Calculated properties

- Zn2Co3O8 (P63mc): HSE06 highest Co on-site moment magnitude within atom-centered spheres 0.82 μ_B, highest O on-site moment magnitude within atom-centered spheres 0.17 μ_B
- β-Si3N4 (P63/m), C on Si's site next to Ge on Si's site: PBE0 (+/0) CTL above the VBM 0.93 eV, acceptor ionization energy (0/−) 4.52 eV, (−/2−) CTL above the VBM 4.57 eV
- dipotassium trimolybdate (K2Mo3O10) (C2/c): HSE06 theoretical direct band gap 4.85 eV
- AuCu3-type LaTl3: r²SCAN 450 nm reflectance 57 %, 550 nm reflectance 74 %, 633 nm reflectance 77 %, 650 nm reflectance 76 %
- CdHgC2N4 (R-3m), 1 + 1 superlattice: r²SCAN electron effective mass 0.65 m_e
- Bi2GeS4 (R-3m): HSE06+SOC S_undoped(600 K) -62 μV K⁻¹
- K2ScPuO4 (P2/m): r²SCAN formation energy relative to the convex hull 40 meV per atom, cohesive energy (E_coh) 5.37 eV atom⁻¹, mass per unit volume 5.78 g/cm3, formation energy per atom including spin-orbit coupling -2.826 eV atom⁻¹
- RbLiSnCl6 (P312), at 4 GPa: r²SCAN unit cell dimension a 6.375 Å, c 6.426 Å, mass per unit volume 3.112 g/cm3, average nearest-neighbor distance ⟨dNN⟩ 2.498 Å, min. Sn–1NN distance 2.429 Å, maximum first-shell Sn–neighbour separation r_max 2.429 Å
- BaLaCuS3 (Cmcm): GW (G0W0@r2SCAN) median energy of optical transitions 6.455 eV
- Cs2Ag2TiS4 (P42/mcm): r2SCAN-L mean atomic volume 28.2 Å^3/atom [measured: volume = 27.35 Å³/atom (153 K, diffraction)]
- Na2SmBiSe4 (P2/m): HSE06 (remark: 4f levels left out) theoretical direct band gap 2.47 eV
- YSc2ON2 (P3m1): r²SCAN modulus of rigidity (G) 132 GPa, elastic modulus 321 GPa
- HgCd2Te3 (Cc): HSE06+SOC σ/τ at zero doping and T = 600 K 0.0029 ×10¹⁸ per Ω m s, σ/τ at zero doping and T = 900 K 0.052 ×10¹⁸ per Ω m s
- double perovskite Ba2HoSbO6, conduction electrons: HSE06 S (300 K, doping 1e+18 cm⁻³) -367 μV K⁻¹, S (300 K, doping 1e+19 cm⁻³) -180 μV K⁻¹, S (300 K, doping 1e+20 cm⁻³) -53 μV K⁻¹
- wurtzite beryllium monosulfide (P63mc): r2SCAN+rVV10 magnetic moment 0.00 Bohr magnetons per atom
- NASICON-type Na4Zr2Si3O12: r²SCAN Vzz(Zr) 3.99 ×10²¹ V/m², ηQ(Zr) 0.00, magnitude of the Zr quadrupole coupling constant 17.0 MHz, highest Zr NQR frequency 5.09 MHz, Vzz(Si) 0.88 ×10²¹ V/m², ηQ(Si) 0.53
- CsNiCl3-type cesium cadmium tribromide, conduction electrons: r2SCAN+SOC S (600 K, doping 1e+18 cm⁻³) -453 μV K⁻¹, S (600 K, doping 1e+19 cm⁻³) -260 μV K⁻¹, S (600 K, doping 1e+20 cm⁻³) -105 μV K⁻¹, S (600 K, doping 1e+21 cm⁻³) -63 μV K⁻¹
- SrZn2As2 (P-3m1): r²SCAN modulus of rigidity (G) 38 GPa, elastic modulus 95 GPa
- C8H8N2Br2 (C2/m): r2SCAN+rVV10 b-axis hole effective mass 7.9 m_e, hole effective mass mh* at 11° from the (100) normal 8.1 m_e, hole mass 11° off the c-axis 11 m_e
- RbLiSiF6 (P312): r2SCAN shifted to the HSE06 gap direct absorption onset at α = 1 μm⁻¹ 9.87 eV, theoretical absorption threshold measured from the band-gap energy 0.55 eV, direct absorption onset at α = 10 μm⁻¹ 10.56 eV, direct optical absorption coefficient α at λ = 589 nm 0.00 per μm, ideal solar cell efficiency η (thickness L = 0.5 μm, direct absorption) 0.0 %
- RbCl(100)/orthorhombic BaTiO3(100): r2SCAN+rVV10 work of separation W_sep 0.404 J m⁻², shortest nearest-neighbour distance across the interface 2.61 Å, interface dipole (ID) -0.861 eV
- LiLaRhSb (F-43m): optB88-vdW polycrystalline Poisson's ratio ν (Hill average) 0.309, aggregate compressional wave velocity VP 4.289 km/s, polycrystalline transverse sound velocity 2.255 km/s, Debye temperature from elastic constants 274.0 K
- ThRh3(100)/Ir(100): r2SCAN+rVV10 work of separation W_sep 4.86 J m⁻², shortest nearest-neighbour distance across the interface 2.51 Å, contact potential difference V_CPD -0.852 eV
- RbBS3 (P21/c), (001) face, 5.6 Å film: WC (remark: doubtful: it includes the strain energy of another functional's geometry) surface energy per unit area 0.33 J m⁻²
- SrY2S4 (I-42d): r²SCAN Bader volume averaged over Sr sites 17.0 Å³, Bader volume averaged over Y sites 14.7 Å³, Bader volume averaged over S sites 27.2 Å³
- Ba2AgAu4Zn3 (P-4m2): r²SCAN mean atomic volume 23.2 Å^3/atom
- ordered Sn0.25Ge0.25Si0.5 (I-42d): r2SCAN+SOC (remark: The undoped crystal's own electrons and holes change the coefficient by 10 μV/K or more up to 10¹⁹ per cm³ at 900 K, and the second set's often at heavier doping and lower temperature too. Those values hang on the gap, and on giving electrons and holes the same relaxation time. r2SCAN usually makes a gap too narrow. HSE06 gives these bands a gap of 0.97 eV) σ/τ at zero doping and T = 600 K 0.0094 ×10¹⁸ per Ω m s, σ/τ at zero doping and T = 900 K 0.18 ×10¹⁸ per Ω m s
- CuFeCl5 (P-1): r2SCAN+U+rVV10 magnetic moment 0.00 Bohr magnetons per atom
- Ti3Nb2B6 (Cmmm), (131) face: r²SCAN work function Φ 4.19 eV
- BaZn2Ga (Amm2): r²SCAN bandwidth of hyperbolic dispersion 0.00 eV, ⟨ε2^inter⟩ (800–2500 nm) 28
- YAgAs2 (P4/nmm): r²SCAN electron occupation of the 4d subshell per yttrium atom 2.1, electron occupation of the 4d subshell per silver atom 9.8, occupied Ag 4d band center relative to the Fermi level -4.66 eV, electron occupation of the 4s subshell per arsenic atom 1.6, occupied As 4s band center relative to the Fermi level -10.66 eV, electron occupation of the 4p subshell per arsenic atom 3.7
- Gd3InO6 (Ia-3): r²SCAN magnetic moment 0.00 Bohr magnetons per atom